Simulation summary

Task: estimate the PBEsol result for ZnSiO3 [Amm2].
Answer: atomic volume 13 Å3/atom
Experimentally, ZnSiO3 (C2/c) has a volume of 11.05 Å³/atom (diffraction).

Q: What does PBEsol give for Cd₃Hg₃S₂Se₄ [P3m1]?
A: The atomic volume is 27 Å3/atom.

Q: What does r2SCAN give for Mg₅Y₃ [I4/mmm]?
A: The electronic density of states near the Fermi level (within about 0.2 eV) is 0.691 states/eV per atom.

Task: estimate the r2SCAN+rVV10 with HSE06 band edges result for Si on S's site in SiS2 [P21/c] (site 4e at 0.23 0.61 0.51) (remark: further charges may be stable).
Answer: unpaired-spin count for q = +4 0.00, unpaired-spin count for q = +3 1, unpaired-spin count for q = +2 0.00, unpaired-spin count for q = +1 1, unpaired-spin count for q = 0 0.00 and unpaired-spin count for q = -1 1

Q: What does r2SCAN give for Ba4S3Cl [Cmmm]?
A: The compression modulus is 42 GPa.

Q: What does r2SCAN give for Ti₂FeNi [P4/mmm]?
A: The electric field gradient Vzz at Ni is 0.34 ×10²¹ V/m², the EFG asymmetry (Ni) is 0.00, the Ni quadrupolar coupling constant CQ (absolute value) is 1.33 MHz and the highest zero-field quadrupole resonance frequency of the Ni nuclei is 0.663 MHz.

Q: What does r2SCAN give for MnPd₄Pt [Cmmm]?
A: The N(EF) including spin-orbit coupling is 0.72 per eV per atom.

Q: What does r2SCAN give for MoNi₆Sb [Pmm2]?
A: The molybdenum 4d density of states at the Fermi energy per eV per molybdenum atom is 1.31, the nickel 3d density of states at the Fermi energy per eV per nickel atom is 0.62, the antimony 5s density of states at the Fermi energy per eV per antimony atom is 0.050 and the antimony 5p density of states at the Fermi energy per eV per antimony atom is 0.20.